Calculated properties

HSE06 hybrid DFT predicts that Y3AsBi2 (space group P-3m1) has a volume of 29 Å³/atom. r2SCAN meta-GGA predicts that Fe2Ir (space group Cmcm) has a volume of 13 Å³/atom. r2SCAN meta-GGA predicts that RhIrPt (space group I4mm) has a volume of 14 Å³/atom. HSE06 hybrid DFT predicts that rubidium tetraperoxotantalate (Rb3Ta(O2)4) (space group I-42m) has a volume of 17 Å³/atom. In experiments on it, the volume is 16.76 Å³/atom (diffraction). SCAN+rVV10 predicts that V3MoSe2Te6 (space group P3m1) has a volume of 24 Å³/atom. r2SCAN+rVV10 predicts that anti-CdCl2-type diyttrium carbide has a volume of 23 Å³/atom. As measured, Y2C (R-3m) has a volume of 22.71 Å³/atom (diffraction). r2SCAN+rVV10 gives RbCuVTe3 (space group P21/m) a volume of 29 Å³/atom. DFT-LDA predicts that ordered Si0.5Ge0.5 (space group P6_3mc) has a volume of 21 Å³/atom. HSE06+D3(BJ) predicts that SbO2At (space group Cmcm) (-2% equibiaxial strain in (001)) has a volume of 19 Å³/atom. PET-OMat-S (machine-learned potential) gives full-Heusler MnCo2Al (-0.75% equibiaxial strain in (001)) a volume of 11 Å³/atom. HISS gives Ta2V3Al (space group R-3m) a volume of 15 Å³/atom. r2SCAN meta-GGA gives L21 HfAu2In a volume of 19 Å³/atom. When it is measured, the volume is 17.28 Å³/atom (diffraction).